DFT results

formula  space group  case  method  remark  electronic heat capacity coefficient γ [mJ/(mol K²)]  measured
Co2Pt2NiAl  C2/m  +3% uniaxial strain along [001]  PBEsol+DMFT  -  71.94  -
V$_{2}$Al$_{3}$  C2/m, no. 12  -  PBEsol+DMFT  -  5.560  -
Co$_{2}$Ge$_{2}$Si  P-3m1, no. 164  -  PBEsol+DMFT  -  6.735  -
C40 vanadium disilicide (VSi2)  P6$_{2}$22, no. 180  -  PBEsol+DMFT  -  6.936  Sommerfeld coefficient = 6.06 mJ/(mol K²) (low-temperature specific heat)
Co$_{4}$ZrTaSi$_{4}$  Cmmm, no. 65  -1.6% biaxial strain in the (001) plane  PBEsol+DMFT  -  12.80  -
BaSrPt$_{2}$Ni$_{2}$  Imm2, no. 44  -  PBEsol+DMFT  -  16.602  -
Mn$_{7}$Fe  Fm-3m, no. 225  -  PBEsol+DMFT  -  47.904  -
Y2IrNiB2N2  P-4m2  -  PBEsol+DMFT  -  6.480  -
YNiHgGe$_{2}$  I-4m2, no. 119  -  PBEsol+DMFT  -  3.505  -
Mg3Y3RhPd2  P-62m  (10-10) surface, 19.0 Å film  PBEsol+DMFT  -  15.039  -
Ti2W2N3  I4/mmm  -  PBEsol+DMFT  -  6.125  -
Pd$_{2}$Se$_{3}$  R-3m, no. 166  -  PBEsol+DMFT  -  6.770  -
Rh$_{5}$Cu$_{2}$  Immm, no. 71  -  PBEsol+DMFT  -  28.357  -
Co$_{4}$ZnGa$_{3}$  R-3m, no. 166  -  PBEsol+DMFT  -  9.088  -
Cu$_{2}$Sb$_{2}$S$_{5}$  C2/m, no. 12  -  PBEsol+DMFT  -  11.988  -
Pd$_{5}$SiP  P4/mmm, no. 123  -  PBEsol+DMFT  -  7.889  -
BaCu3O4  Cmmm  +1% biaxial strain in the (010) plane  PBEsol+DMFT  -  24.200  -
ZrVGe  I4/mmm  -  PBEsol+DMFT  -  5.064  -
La$_{2}$CoIr$_{3}$B$_{4}$C$_{2}$  C222, no. 21  -  PBEsol+DMFT  -  17.58  -
niobium indium carbide (Nb2InC)  R-3m, no. 166  on the lattice of Zr2InC  PBEsol+DMFT  -  8.156  unstrained Nb2InC (P63/mmc): Sommerfeld coefficient = 12.6 mJ/(mol K²) (polycrystal, low-temperature heat capacity)
NiCuO6  R-3  on the lattice of NiCuF6  PBEsol+DMFT  -  17.960  -
Nb$_{2}$Si  I4/mcm, no. 140  -  PBEsol+DMFT  -  4.812  -
BaVNiP$_{2}$  I-4m2, no. 119  -1% biaxial strain in the (001) plane  PBEsol+DMFT  -  28.240  -
VMoSe$_{3}$Te  Imm2, no. 44  -  PBEsol+DMFT  -  18.684  -
HfNb$_{3}$O$_{8}$  R-3m, no. 166  +2% biaxial strain in the (0001) plane, other dimensions held  PBEsol+DMFT  -  50.36  -
MnGa4  Im-3m  at 8 GPa  PBEsol+DMFT  -  16.165  MnGa4 (Im-3m): Sommerfeld coefficient = 9.15 mJ/(mol K²) (at low temperatures, by relaxation calorimetry, on several crystals glued together)
NdNiSb$_{2}$  P4/nmm, no. 129  -  PBEsol+DMFT  -  7.588  -
Y$_{2}$TiLi$_{6}$  P6/mmm, no. 191  -  PBEsol+DMFT  -  44.658  -
NiSn$_{4}$  P3$_{1}$21, no. 152  -  PBEsol+DMFT  -  4.950  -
LaFeIrSn$_{2}$  I-4m2, no. 119  -  PBEsol+DMFT  not the ground state  33.790  -
Ni$_{5}$AsTe$_{2}$  Fmmm, no. 69  -  PBEsol+DMFT  -  16.208  -
Co$_{6}$PtNi  C2/m, no. 12  -  PBEsol+DMFT  -  124.40  -